Q: What does DFT (LDA) give for B2AsP [P-4m2]?
A: The volume per atom is 12.3 Å^3/atom.

Q: What does EAM (force field) give for CoAl12 [Im-3]?
A: The volume per atom is 16.5 Å^3/atom.

Q: What does mBEEF give for CMn2 [P-3m1]?
A: The volume per atom is 10.5 Å^3/atom.

Q: What does DFT (r2SCAN) give for BaMg6Ag2 [P4/mmm]?
A: The volume per atom is 24.9 Å^3/atom.

Q: What does DFT (r2SCAN) give for MgGa2V3O8 [C2/m]?
A: The volume per atom is 10.3 Å^3/atom.

Task: estimate the DFT-PBEsol result for Y6AlSnC2 [Fm-3m].
Answer: volume per atom 22.6 Å^3/atom

Task: estimate the TM result for HfRhCuSi2 [I-4m2].
Answer: volume per atom 14.3 Å^3/atom

Task: estimate the DFT (r2SCAN) result for Y2Te3 [Fddd].
Answer: volume per atom 35.4 Å^3/atom

Q: What does r2SCAN+rVV10 give for Tl3La2NdSe6 [C2/m]?
A: The volume per atom is 31.2 Å^3/atom.

Task: estimate the DFT (r2SCAN) result for Mo2RuPtSi2 [Pmc2_1] (1 + 1 superlattice).
Answer: volume per atom 14.1 Å^3/atom

Q: What does DFT (r2SCAN) give for GaMo2ReO8 [Cm]?
A: The volume per atom is 10.6 Å^3/atom.

Task: estimate the vdW-DF2 result for cubic Laves phase TaCo2.
Answer: volume per atom 13.5 Å^3/atom
In experiments on it, the volume is 12.59 Å³/atom (diffraction).

Q: What does DFT (r2SCAN) give for Ti2NiZn2 [P4/nmm]?
A: The volume per atom is 14.2 Å^3/atom.

Task: estimate the DFT (r2SCAN) result for Ca2MgPd2Ga5 [P4/mbm].
Answer: volume per atom 18.9 Å^3/atom

Task: estimate the DFT (r2SCAN) result for Cu2Au6Ga [P42/mnm].
Answer: volume per atom 15.9 Å^3/atom

Q: What does DFT (r2SCAN) give for NaLaScTaO6 [Pc]?
A: The volume per atom is 12.7 Å^3/atom.

Q: What does r2SCAN+rVV10 give for CsKBaCdBi2 [Pmc2_1]?
A: The volume per atom is 40.5 Å^3/atom.

Q: What does DFT (r2SCAN) give for CaCuBi [P6_3/mmc]?
A: The volume per atom is 24.8 Å^3/atom.

Q: What does DFT-PBEsol give for Ga3Al3Sb5As [P3m1]?
A: The volume per atom is 27.9 Å^3/atom.

Q: What does DFT-PBEsol give for TaGaAs [P4/nmm]?
A: The volume per atom is 16.6 Å^3/atom.

Task: estimate the r2SCAN+rVV10 result for Li3In3GeTe4Se4 [P-4].
Answer: volume per atom 29.7 Å^3/atom

Task: estimate the PBE0 result for CsRbCu2F6 [I422].
Answer: volume per atom 16.1 Å^3/atom

Task: estimate the DFT-PBEsol result for Ag5F4Cl [I4/m].
Answer: volume per atom 15.1 Å^3/atom

Q: What does r2SCAN+rVV10 give for ordered Mg0.5Zn0.5Te [Pna2_1]?
A: The volume per atom is 30.7 Å^3/atom.

Q: What does DFT-PBEsol give for LuScNb2Si2 [P4mm]?
A: The volume per atom is 18.6 Å^3/atom.

Q: What does DFT (r2SCAN) give for Sr2PtScO6 [C2/m]?
A: The volume per atom is 12.8 Å^3/atom.

Task: estimate the DFT (r2SCAN) result for Cd4OF6 [P4_2/nmc].
Answer: volume per atom 13.9 Å^3/atom
In the lab, Cd4OF6 (P42/nmc) shows a volume of 13.82 Å³/atom (293 K, diffraction).

Q: What does DFT (r2SCAN) give for KAu2P [I-42d] (-1.5% biaxial strain in the (001) plane)?
A: The volume per atom is 30.0 Å^3/atom.

Task: estimate the DFT (r2SCAN) result for Er2TeO6 [P4_2/mnm].
Answer: volume per atom 13.3 Å^3/atom

Task: estimate the DFT (r2SCAN) result for Y5ZrN6 [C2/m].
Answer: volume per atom 14.1 Å^3/atom

Q: What does MACE-MPA-0 (machine-learned potential) give for Zn6InO8 [Fm-3m]?
A: The volume per atom is 14.5 Å^3/atom.

Task: estimate the DFT (r2SCAN) result for Mn3Fe4Co9 [Pm-3m].
Answer: volume per atom 11.6 Å^3/atom